Calculations on AlNbC [R3m] with DFT-PBEsol yield an elastic stiffness coefficient c13 of 119.4 GPa, an elastic stiffness coefficient c33 of 259.4 GPa, an elastic stiffness coefficient c44 of 152.6 GPa, an isotropically averaged Drude plasma energy of 3.838 eV, a bare in-plane plasma frequency ωp,ab of 4.043 eV and an ωp ∥ c of 3.390 eV.
Calculations on rhombohedral NiCr2GeO6 [R3] with r2SCAN+U yield a volume per atom of 9.6 Å3/atom.
Experiment gives NbC (Fm-3m) a volume of 11.16 Å³/atom (diffraction). With PET-MAD-S 1.6 (machine-learned potential), we obtain for hexagonal NbC [P-6m2] a volume per atom of 11.7 Å3/atom.
Calculations on perovskite KZnF3 (uniaxial strain ∥ [001]: -2.25%) with DFT-PBEsol (remark: doubtful) yield a hole conductivity effective mass (directional harmonic mean) of 1.080 m0 and a σ (uniaxial, tension positive) of -2.850 GPa.
Calculations on cubic NaCdBi [F-43m] with DFT-r2SCAN yield a heat of formation of -0.31 eV per atom.
Calculations on HfSiC2 [P-4m2] with PET-MAD-S 1.6 (machine-learned potential) yield a volume per atom of 12.9 Å3/atom.
With DFT-PBE, we obtain for InGaAlP3 [P3m1] (+1.6% uniaxial strain along [0001]) a hole conductivity effective mass (directional harmonic mean) of 0.242 m0.
Calculations on a neutral Bi-site vacancy in a sheet of BiSbTe3 (cell size N_atoms = 20) with r2SCAN+rVV10 (remark: doubtful: the cell, or its vacuum, may be too small for this result) yield a calculated E_gap (HOMO-LUMO) of 0.000 eV.